Calculated properties

Experimentally, Ba2SmInTe5 (Cmc21) has a = 4.535, b = 20.151, c = 14.086 Å (153 K, diffraction, on the paper's own axes). We ran BLYP on Ba2SmInTe5 (Cmc21) and found that its lattice constant a is 4.691 Å, its lattice constant b is 21.320 Å and its c-axis length is 14.743 Å.
When Co substituting for Ni in hexagonal Nb3NiSe6 (P6322) (1 in 4) is calculated with PBEsol+DMFT (remark: not the ground state), the largest long-lived d-shell local moment in the paramagnetic state is 1.556 Bohr magnetons and the max. d-shell μ_inst is 1.847 Bohr magnetons.
When a Nd2O2Se(01-11) (P-3m1)/Si(100) (Fd-3m) heterostructure is calculated with r²SCAN+rVV10 with HSE06 band edges (remark: 4f levels left out), the VBM of Nd2O2Se relative to Si is -1.41 eV and the CBM of Nd2O2Se relative to Si is 0.461 eV.
When TbMg(100) (Pm-3m) grown on IrP3(100) (Im-3) is calculated with r²SCAN+rVV10, the smallest cross-interface atomic separation is 2.55 Å and the interfacial dipole is -2.46 eV.
We ran r2SCAN on rhombohedral La2Mg2Al15 (R-3m) and found that its electric field gradient Vzz at La is 2.58 ×10²¹ V/m², its electric field gradient asymmetry η at the lanthanum nucleus is 0.00, its abs(CQ) for La is 12.8 MHz, its highest ν_NQR(La) is 2.75 MHz, its electric field gradient Vzz at Mg is 0.06 ×10²¹ V/m² and its electric field gradient asymmetry η at the magnesium nucleus is 0.00.
When Sc4Au3Al (R-3m) is calculated with r²SCAN+rVV10, the B0 is 108 GPa.
We ran r2SCAN on orthorhombic Zr3Ir2Cu (Cmmm) (-4.5% uniaxial strain along [001]) (remark: doubtful) and found that its strain-induced change in total energy is 11.16 meV per atom.
When MgHgS2 (I-42d) is calculated with r2SCAN, the mean Mg on-site force constant is 110 N/m, the mean Hg on-site force constant is 68 N/m and the mean S on-site force constant is 120 N/m.
When monoclinic Y4SnSb2Se (P2/m) is calculated with r²SCAN+rVV10, the heat of formation is -1.44 eV/atom.
We ran LMBJ on Sr2AuAsO6 (C2/m) (-0.75% biaxial strain in the (010) plane) (remark: doubtful) and found that its hole conductivity effective mass (directional harmonic mean) is 3.127 m0.
When MoTe (P63/m) (no spin) is calculated with r2SCAN, the mass per unit volume is 4.24 g/cm^3 and the cohesive energy is 4.21 eV/atom.
When AgCd2InSe4 (I-42m) is calculated with r2SCAN, the shear modulus is 14 GPa and the E is 39 GPa.
When infinite-layer SrCuO2 (P4/mmm) (+1.5% uniaxial strain along [100]) is calculated with r2SCAN, the lowest q = 0 optical phonon frequency ν_opt (minus sign if imaginary) is 152.2 cm⁻¹.
We ran r²SCAN+U on rhombohedral BaCo2(PO4)2 (R-3) and found that its maximum phonon frequency is 1167 cm⁻¹, its mean vibrational frequency is 447 cm⁻¹, its first-moment Debye temperature is 857 K, its width of the largest phonon bandgap is 299 cm⁻¹, its E_ZPE is 83.1 meV per atom and its gravimetric heat capacity at constant volume (298 K) is 0.501 kJ/(kg K).
When triclinic CsKTi2Br8 (P-1) is calculated with r²SCAN+U+rVV10, the minimum Ti–Br interatomic distance is 2.43 Å, the minimum K–Br interatomic distance is 3.25 Å and the minimum Cs–Br interatomic distance is 3.74 Å.
We ran r2SCAN on MgZn4Te5 (I-4) and found that its lowest q = 0 optical phonon frequency ν_opt (minus sign if imaginary) is 61.56 cm⁻¹, its mean electronic dielectric constant ε∞ is 7.151, its directionally averaged long-wavelength refractive index is 2.674 and its linear birefringence (e-ray index minus o-ray index) is -0.001.
We ran r2SCAN on rhombohedral SrCa2LaIn4 (R-3m) and found that its volume-specific absorption cross-section σ_abs/V of a small sphere in H₂O (400–700 nm) is 20 μm²/μm³ and its volume-specific absorption cross-section σ_abs/V of a small sphere in H₂O (700–1350 nm) is 6.6 μm²/μm³.
We ran r2SCAN on orthorhombic Ca6CuIn5 (Cmmm) and found that its Drude plasma frequency is 5.06 eV, its rms Fermi velocity ⟨v_F²⟩^(1/2) is 7.02 ×10⁵ m/s, its ρλ is 14.7 ×10⁻¹⁶ Ω m², its plasma frequency along the direction where it is lowest is 4.52 eV, its maximum plasma frequency is 5.31 eV and its ρλ product along the best axis is 13.5 ×10⁻¹⁶ Ω m².
We ran HSE12s+SOC on CaAu5Si2 (Immm) (+1% uniaxial strain along [010], other dimensions held) and found that its calculated band gap Eg is 0.00 eV.
We ran r²SCAN+rVV10 on a-Ge17Sb18Te65 (remark: a learned potential made the glass) and found that its specific heat capacity in the harmonic approximation at 500 K is 0.211 kJ/(kg K) and its specific heat capacity in the harmonic approximation at 600 K is 0.211 kJ/(kg K).
We ran r2SCAN on orthorhombic Ca3Ti2O7 (Imm2) and found that its maximum polar-mode LO frequency ωLO is 825 cm⁻¹.
When hexagonal Zr2AlO (P63/mmc) is calculated with HSE06, the density of electronic states g(E) within roughly 0.2 eV on either side of the Fermi level is 0.429 states/eV per atom, the G_VRH is 93.35 GPa, the Hill-averaged Young's modulus is 232.7 GPa, the elastic stiffness c11 is 267.8 GPa, the elastic stiffness c12 is 73.58 GPa and the elastic stiffness c13 is 112.5 GPa.
When cubic NiBi3 (Im-3) is calculated with r²SCAN+rVV10, the Ni 3d PDOS at EF (states/eV/Ni atom) is 0.68, the Bi 6s PDOS at EF (states/eV/Bi atom) is 0.083 and the Bi 6p PDOS at EF (states/eV/Bi atom) is 0.48.
We ran HSE06 on monoclinic CdHgZn2Se4 (Cm) (-1% uniaxial strain along [100]) and found that its cell volume per atom is 26.0 Å3/atom.